Computed values

CaNb2O6 [P21/c] | r²SCAN | energy of formation -3.1 eV per atom [experiment: CaNb2O6 (Pbcn): formation enthalpy -2664 kJ/mol (powder, 298.15 K)]
Ba2Au6SnSi [R-3m, No. 166] | r²SCAN | energy of formation -0.5 eV per atom
NaCa2Ga4 [Immm, No. 71] | PBEsol | energy of formation -0.3 eV per atom
CsLiPuCl5 [C2/c, No. 15] | r2SCAN+rVV10 | energy of formation -2.3 eV per atom
Ni9ZnBi2 [P4/mmm] | HSE06 (remark: doubtful) | energy of formation 0.0 eV per atom
La2Mg4NiPt [Amm2, No. 38] | r²SCAN | energy of formation -0.5 eV per atom
La8Ir3Au3N [R-3m] | r²SCAN | energy of formation -0.9 eV per atom
Zn2SiSe4 [I-42d, No. 122] | SevenNet-0 (machine-learned potential) | energy of formation -0.5 eV per atom
TaGeP [P4/nmm, No. 129] | RPA@r2SCAN | energy of formation -0.5 eV per atom
Ti4Ta2Nb2W [P-1, No. 2] | r²SCAN | energy of formation 0.0 eV per atom
Fe2RuRhPt2 [P4mm], 1 + 1 superlattice | PBEsol (remark: not the ground state) | energy of formation 0.0 eV per atom
ZnGa6GeP8 [P-42m, No. 111] | r²SCAN | energy of formation -0.5 eV per atom
CaNiSn [P21/c] | r²SCAN | energy of formation -0.5 eV per atom
RaMg2(AsO4)2 [R-3, No. 148] | r²SCAN | energy of formation -2.3 eV per atom
Rb2FeIF6 [I4/mmm, No. 139] | r2SCAN+U | energy of formation -2.4 eV per atom
In2STe2 [I4_1md, No. 109] | MACE-MPA-0+D3(BJ) (machine-learned potential) | energy of formation -0.3 eV per atom
PbGeBr4 [P2/m, No. 10] | SCAN+rVV10 | energy of formation -0.9 eV per atom
Ir2Ni [Cmcm, No. 63] | HSE06 | energy of formation 0.1 eV per atom
CsLaCuCl6 [C2, No. 5] | r2SCAN+rVV10 | energy of formation -2.0 eV per atom
rutile titanium dioxide [P4_2/mnm, No. 136] | MS2 (remark: doubtful: it includes the strain energy of another functional's geometry) | energy of formation -3.3 eV per atom [experiment: formation enthalpy -945 kJ/mol (rutile, 298.15 K)]
Ca2PtZn4Ga3 [P-4m2, No. 115] | r²SCAN | energy of formation -0.5 eV per atom
Na3Sc3ZrS8 [R-3m, No. 166] | r²SCAN | energy of formation -2.0 eV per atom
Zr2WSi2 [P4/mbm, No. 127] | PET-OMat-S (machine-learned potential) | energy of formation -0.7 eV per atom
Co2Nb4MoSe12 [C2/m, No. 12] | r2SCAN+rVV10 | energy of formation -0.7 eV per atom